First-principles data

FeGeSe (space group P21/c)
functional: r²SCAN
bulk modulus: 128 GPa

YNiSi (space group Pnma)
functional: r²SCAN
bulk modulus: 116 GPa

BaNi4O8 (space group R-3m)
functional: r2SCAN+U
bulk modulus: 98 GPa

Co4NiAu (space group P4/mmm)
functional: r²SCAN
bulk modulus: 188 GPa

zinc blende cadmium telluride
functional: r2SCAN+rVV10
bulk modulus: 42 GPa
lab value: bulk modulus 43.7 GPa

Sc6SnGe2Se3 (space group C2/m)
functional: r²SCAN
bulk modulus: 76 GPa

CaMg8Rh4 (space group I4/mmm)
functional: r²SCAN
bulk modulus: 78 GPa

ScMgInSn (space group Pmmm)
functional: r²SCAN
bulk modulus: 63 GPa

CsDyCdTe3 (space group Cmcm)
functional: r2SCAN+rVV10
bulk modulus: 22 GPa

Ca2Mg2In2N (space group I41/amd)
functional: r²SCAN
bulk modulus: 56 GPa

BiNi2SbO6 (space group P-1)
functional: r2SCAN+U+rVV10
bulk modulus: 144 GPa

perovskite sodium nickel fluoride
functional: r2SCAN+U
bulk modulus: 83 GPa

Y3RhIr2Sn3 (space group P-62m)
functional: r²SCAN
bulk modulus: 124 GPa

CeCoC2 (space group Amm2)
functional: r²SCAN
bulk modulus: 153 GPa

Sc5NbCo6 (space group Immm)
functional: r²SCAN
bulk modulus: 117 GPa

Mg30CoVO32 (space group P4/mmm)
functional: r2SCAN+U
bulk modulus: 168 GPa

CuAl3Ga2O8 (space group Imm2)
functional: PBEsol
bulk modulus: 194 GPa

TaIr2Ge2 (space group Pnnm)
functional: r²SCAN
bulk modulus: 225 GPa

CaMgSnAs2 (space group Cmc2_1)
functional: r2SCAN+rVV10
bulk modulus: 44 GPa

liberite (lithium beryllium silicate)
functional: r²SCAN
bulk modulus: 116 GPa

Sr4ZnGa3 (space group Imm2)
functional: r²SCAN
bulk modulus: 29 GPa

Li2HgSiS3Se (space group Cm)
functional: PBEsol
bulk modulus: 43 GPa

tetragonal silver indium sulfide
functional: r²SCAN
bulk modulus: 59 GPa
lab value: bulk modulus 54.1 GPa (chalcopyrite)

Sc2Ga3AlN6 (space group C2/m)
functional: PBEsol
bulk modulus: 222 GPa

TiMo2 (space group Cmmm)
functional: PBEsol
bulk modulus: 213 GPa

PbB2S3F2 (space group P31m)
functional: rVV10
bulk modulus: 37 GPa

Hf12PbGe5C6 (space group P-62m)
functional: r²SCAN
bulk modulus: 160 GPa

KYGeCl6 (space group P-31c)
functional: r2SCAN+rVV10
bulk modulus: 19 GPa

In3GaN3Sb (space group R3m)
functional: MACE-MPA-0 (machine-learned potential)
bulk modulus: 76 GPa

cobalt(II) fluoride (space group Pbcn)
functional: r2SCAN+U
bulk modulus: 107 GPa
lab value: CoF2 (P42/mnm): bulk modulus 108.7 GPa

CaLaFeO4 (space group I4mm)
functional: r2SCAN+U
bulk modulus: 157 GPa

Nb3Te4S2 (space group C2/m)
functional: r2SCAN+rVV10
bulk modulus: 36 GPa